| formula | space group | case | experimental value | functional | remark | result |
|---|---|---|---|---|---|---|
| ThAsS | P4/nmm | - | - | isotropic Eliashberg theory in PBEsol | - | isotropic Eliashberg Tc 0.0 K |
| CeAsSe | #129 | - | CeAsSe (Pnma): volume 24.82 Å³/atom (295 K, diffraction) | r²SCAN | - | mean atomic volume 24 A^3/atom |
| MgZr3Ga2 intermetallic | #51 | - | - | r²SCAN | - | formation energy from the elements -0.5 eV/atom |
| zinc nickel oxide ZnNi4O8 | #12 | - | - | r2SCAN+U | - | density 5.31 g/cm³; D(EF) 0.251 per eV per atom |
| Fe2GeO5 | Cc | - | - | r2SCAN+U | - | density 5.40 g/cm³; energy above the convex hull of competing phases 41 meV per atom |
| lead cadmium iodide Pb3CdI8 | #166 | - | - | r2SCAN+rVV10 | - | mean atomic volume 41 A^3/atom |
| rubidium hexafluorobismuthate (RbBiF6) | #148 | - | - | r²SCAN | - | magnetic moment 0.0 μB/atom |
| rock-salt cesium bromide | - | - | CsBr (Pm-3m): band gap 7.18 eV | HSE06@PBE | - | calculated minimum direct energy gap 5.559 eV |
| strontium arsenate (Sr3(AsO4)2) | #166 | - | - | r²SCAN | - | optical permittivity ε_opt 3.15; lowest optical phonon frequency at Γ -24 cm⁻¹; highest zone-centre vibrational frequency including the LO shift 934 cm⁻¹ |
| cadmium telluride (CdTe) | - | +0.5% (001) biaxial strain | unstrained CdTe (F-43m): electron mobility 1050 cm²/(V s) (295 K); unstrained CdTe (zinc blende, F-43m): hole mobility 100 cm²/(V s) (approximate) | PBEsol on HSE06 bands + spin-orbit coupling | - | spherically averaged electron mobility μn (300 K) 1287 cm²/(V s); average electron mobility μe parallel to the strain plane at 300 K 1284 cm²/(V s); μe,⊥(300 K) along the strain-plane normal 1293 cm²/(V s); directionally averaged hole mobility at 300 K 101.5 cm²/(V s); 300 K average hole mobility in the plane of the applied strain 97.41 cm²/(V s); 300 K hole mobility in the direction normal to the strained plane 109.6 cm²/(V s) |
| wurtzite mercury telluride | - | in the CdTe lattice | unstrained HgTe (F-43m): band gap 0 eV (a semimetal, at an unstated temperature) | WC | - | calculated energy gap 0.0 eV |
| manganese iron phosphide MnFe2P2 | #139 | - | - | GGA-PBE | - | density 6.15 g/cm³; energy above the convex hull of competing phases 173 meV per atom; cohesive energy per atom 4.55 eV/atom; D(EF) 0.57 per eV per atom |
| Li2CuW2O8 | P-1 | - | - | PBE0 | - | magnetic moment 0.1 μB/atom |
| BeCO3 | Ama2 | - | - | GGA-PBE | - | energy above the convex hull of competing phases -19 meV per atom |
| calcium oxide (CaO) | - | uniaxial strain ε = +3% along [001] | - | GGA-PBEsol | - | lowest Γ-point phonon frequency excluding acoustic modes (imaginary reported as negative) 196.6 cm⁻¹ |
| radium calcium bromide Ra2CaBr6 | #189 | - | - | r2SCAN, of the electrons alone | - | n_max − n_min 0.032; index of refraction 1.891 |
| Cs2Br5Cl | #11 | - | - | r2SCAN+rVV10 | - | density 3.97 g/cm³; energy above the convex hull of competing phases 0 meV per atom; cohesive energy per atom 2.45 eV/atom |
| Li5EuPbSn intermetallic | #123 | - | - | r²SCAN | - | mean atomic volume 21 A^3/atom |
| BiSbTe3 | R3m | sheet, 3 layers | - | SevenNet-0+D3(BJ) (machine-learned potential) | - | energy of cleavage 0.4 J/m² |
| MoSeTe | - | free-standing 2D crystal | - | HSE06 | doubtful: the gap is so narrow that the bands may be crossed or inverted | calculated minimum direct energy gap 0.261 eV |
| B1 lithium bromide | - | - | shear modulus 15.06 GPa (rock salt, 295 K, Hill average of single-crystal elastic constants, ultrasonic pulse), Young's modulus 37.67 GPa (NaCl structure, polycrystal, 298 K, Voigt-Reuss-Hill average of single-crystal constants, from single-crystal elastic constants), C11 39.4 GPa (300 K), C12 18.7 GPa (rocksalt) | r²SCAN | - | Hill shear modulus 16.70 GPa; polycrystalline Young's modulus (Hill) 41.35 GPa; second-order elastic constant C11 46.06 GPa; second-order elastic constant C12 16.43 GPa |
| cadmium beryllium sulfide Cd3BeS4 | #121 | - | - | r2SCANh | - | mean atomic volume 22 A^3/atom |
| RbSbTeO6 | #74 | - | - | r²SCAN | - | calculated energy gap 1.8 eV |
| 2H-SiGe | - | +2.4% (0001) biaxial strain | - | GGA-PBE | - | mean atomic volume 23 A^3/atom |